Calculated properties

Task: estimate the r2SCAN+rVV10 result for orthorhombic Ag5PSe4Cl2 (space group Amm2).
Answer: calculated smallest direct gap 1.36 eV

Q: What does HSE06 give for scheelite-type RbTcO4?
A: The calculated smallest direct gap is 4.93 eV.

Q: What does PBE give for orthorhombic RbSrVO4 (space group Cmcm)?
A: The calculated smallest direct gap is 3.69 eV.

Q: What does r2SCAN+U give for tetragonal ZnFeO2 (space group P-4m2)?
A: The calculated smallest direct gap is 0.30 eV.

Task: estimate the HSE06 result for orthorhombic Sr2SnO4 (space group Cmce).
Answer: calculated smallest direct gap 4.72 eV
In experiments on it, the optical gap is 4.6 eV (roughly, at an unstated temperature, by optical absorption).

Task: estimate the r2SCAN result for trigonal K2TeO3 (space group P-3).
Answer: calculated smallest direct gap 4.13 eV

Task: estimate the HSE06 result for monoclinic LiSi(HF2)F4 (space group C2/c).
Answer: calculated smallest direct gap 10.09 eV

Task: estimate the HSE06 result for vacancy-ordered double perovskite Rb2SnBr6 (space group Fm-3m).
Answer: calculated smallest direct gap 2.05 eV

Task: estimate the HSE06 result for rhombohedral CrF3 (space group R-3c).
Answer: calculated smallest direct gap 5.21 eV and density 3.63 g/cc
Experiment gives it a density of 3.78 g/cm³ (rhombohedral, specific gravity).

Q: What does r2SCAN give for triclinic K2Be5H12 (space group P1) (nonmagnetic calculation)?
A: The calculated smallest direct gap is 4.56 eV.

Task: estimate the r2SCAN result for monoclinic KBaNbO4 (space group Cm).
Answer: calculated smallest direct gap 2.68 eV

Q: What does HSE06 give for tetragonal Mg2RhH5 (space group P4/nmm)?
A: The calculated smallest direct gap is 2.52 eV.

Q: What does HSE06 give for tetragonal BaMgGeO4 (space group I-4)?
A: The calculated smallest direct gap is 5.64 eV.

Q: What does HSE06 give for stibnite-type BiSbSe3?
A: The calculated smallest direct gap is 1.42 eV.

Q: What does HSE06 give for monoclinic BeSiTe3 (space group C2/m)?
A: The calculated smallest direct gap is 1.54 eV.

Q: What does r2SCAN give for orthorhombic Ca2Cu3O5 (space group Cmmm)?
A: The calculated smallest direct gap is 1.14 eV.